Formula, Symmetry, System, Functional, Remark, Result, expt.
Sn5Sb4Te, Immm, -, r2SCAN+rVV10, -, calculated SOC-corrected band gap 0.00 eV, -
Eu8(CN)(CN2)3I9, P3m1, -, r2SCAN+rVV10, -, mean atomic volume 26.4 Å3/atom, "volume 27.12 Å³/atom (293 K, diffraction)"
β-NaFeO2-type LiInSe2, -, at 300 K, r2SCAN+rVV10, -, lattice thermal conductivity along the a axis 4.6 W m⁻¹ K⁻¹; lattice contribution to the b-axis thermal conductivity 4.6 W m⁻¹ K⁻¹; κ_lat (c axis) 5.9 W m⁻¹ K⁻¹, thermal conductivity 4.9 W/(m K) (295 K)
Hf2Se3, P21/m, -, r²SCAN, -, average Bader charge of Hf 1.77 e; average Bader charge of Se -1.18 e, -
CsCuMnCl5, #15, -, r2SCAN+U+rVV10, -, VBM offset between the two spin channels 0.69 eV; onset of opposite-spin states above the bottom of the conduction band 3.50 eV, -
(010) ordered AlAs0.5Sb0.5 surface, #26, 14.4 Å film, optB88-vdW, -, surface electron affinity (EA) 4.02 eV, -
CuNi3O7, #2, -, r²SCAN, -, formation energy -0.82 eV/atom, -
In2Ga4TeS3Se2, #8, +1.5% shear strain between [010] and [001], HSE06+D3, -, calculated bandgap 1.98 eV, -
SrMg2Bi2, #164, Mg monovacancy, r2SCAN+rVV10 with HSE06 band edges, -, (0/−1) defect level above the top of the valence band 0.02 eV; (0/−1) defect level below the bottom of the conduction band 1.10 eV; (−1/−2) defect level above the top of the valence band 0.08 eV; (−1/−2) defect level below the bottom of the conduction band 1.04 eV, -
BaCa(HPO4)2, #14, -, HSE06, -, calculated smallest direct gap 7.32 eV; calculated SOC-corrected band gap 7.32 eV, -
BaHoAgS3, #12, -, HSE06, -, formation energy -1.82 eV/atom, -
C9H19O4PSi, P21, -, r2SCAN+rVV10, -, energy above hull (E_hull) 270 meV per atom; cohesive energy 4.30 eV/atom; calculated density 1.32 g/cm^3, -
CaInPTe, #186, -, HSE06, -, calculated smallest direct gap 0.59 eV; calculated SOC-corrected band gap 0.34 eV, -
MgLaNi2Ga2, P-3m1, -, TPSS, doubtful: it includes the strain energy of another functional's geometry, formation energy -0.47 eV/atom, -
AlAs0.923N0.077, #216, random-alloy phase, HSE06, -, calculated SOC-corrected band gap 1.81 eV; calculated bowing constant of the band gap 5.51 eV; SOC-corrected bandgap bowing parameter 5.45 eV, -
Zn4P6ON12, #217, "H interstitial defect, in the growth that favours it most", r2SCAN with HSE06 band edges, -, defect formation energy at the valence band maximum (q = +1) -1.06 eV; defect formation energy at the valence band maximum (q = -1) 5.10 eV, -
I-Cu2MoS4, -, -, "an optimally tuned hybrid (PBE-based, with a spin-orbit correction)", -, calculated difference between the minimum direct gap and the fundamental gap with the optimally tuned hybrid functional 0.36 eV, -
Mo3SeCl7, #8, -, r2SCAN+U+rVV10 shifted to the HSE06 gap, -, calculated E_onset − Eg 0.01 eV; absorption threshold for vertical transitions at α = 10 μm⁻¹ 2.58 eV; α_dir(589 nm) 0.00 per μm; limiting efficiency of a 0.5-micrometre-thick solar cell based on the direct absorption spectrum 18.1 %, -
Ca2TiSnSi2O10, P-1, "N on O's site, site 2i at 0.1 0.68 0.87", r2SCAN with HSE06 band edges, further charges may be stable, number of unpaired electrons per defect of charge +3 0.00; number of unpaired electrons per defect of charge +2 1; number of unpaired electrons per defect of charge 0 1; number of unpaired electrons per defect of charge -1 0.00, -
CaSc2O4, Cmcm, "interstitial O, in the growth that favours it most", r2SCAN with HSE06 band edges, -, formation energy with the Fermi level at midgap 2.62 eV, -
Sr2AuGa3Al4, #115, -, r²SCAN, -, DOS at EF with SOC 0.24 per eV per atom, -
"glassy silver-germanium-tellurium (9 at.% Ag, 24 at.% Ge and 67 at.% Te)", -, -, r2SCAN with HSE06's shift, "a learned potential made the glass; this method failed a lab check: Tauc gap, between like materials", calculated Tauc gap 0.387 eV, -
WCr4Ir, #216, -, r²SCAN, -, density of electronic states at εF 0.95 per eV per atom, -
(210) NaCl surface, -, "terminated by half a plane of NaCl, with NaCl beneath", r²SCAN, -, offset of occupied surface levels above the VB edge 0.21 eV; unoccupied surface-state position below the conduction band edge 0.14 eV; mean in-plane tensile surface stress 0.3 N/m, -
D019 MoCo3, #194, at 300 K, r²SCAN, "metallic, and in good metals electrons carry most of the heat; the lattice part leaves out scattering by electrons, so may be too high", lattice contribution to the thermal conductivity 27 W m⁻¹ K⁻¹; lattice thermal conductivity κ_pure of isotopically pure material 30 W m⁻¹ K⁻¹; κL at 100 nm grain size 19 W m⁻¹ K⁻¹; phonon thermal diffusivity Dph 8.2 mm²/s; heat capacity at constant volume (Cv) 3.29 MJ/(m³ K); heat-capacity-weighted anharmonic linewidth (% of frequency) 0.31, -
η-Nb3Fe3N, Fd-3m, -, r²SCAN, without LO-TO splitting, top zone-centre optical mode 568 cm-1, -
K3Au3Sb2, R-3m, -, r²SCAN, -, "bandgap (r2SCAN, SOC not included) 1.15 eV", -
Zr10Al6O, #162, -, r²SCAN, -, O quadrupolar coupling magnitude 0.401 MHz; highest NQR transition frequency for O 0.120 MHz, -
ordered W0.875Mo0.125Se2, #187, -, r²SCAN, signs depend on the cell's orientation, d22 (SHG) 2.37 pm/V, -
Y4FeZn, #15, -, r²SCAN, -, elastic shear modulus 19.4 GPa; Young's modulus 51.0 GPa; Poisson's ratio 0.32; calculated density 5.05 g/cm^3; B 46.4 GPa; elastic anisotropy index Aᵁ 0.51, -
Pt2AuZn6, #12, -, r²SCAN, -, volume-normalized absorption cross section of a small nanosphere in water (400–700 nm) 19 μm²/μm³; volume-normalized absorption cross section of a small nanosphere in water (700–1350 nm) 3.6 μm²/μm³, -
Sr2HfZrP4, #10, -, r²SCAN, -, frequency of the lowest Γ-point optical mode (negative values denote imaginary frequencies) 79.12 cm-1, -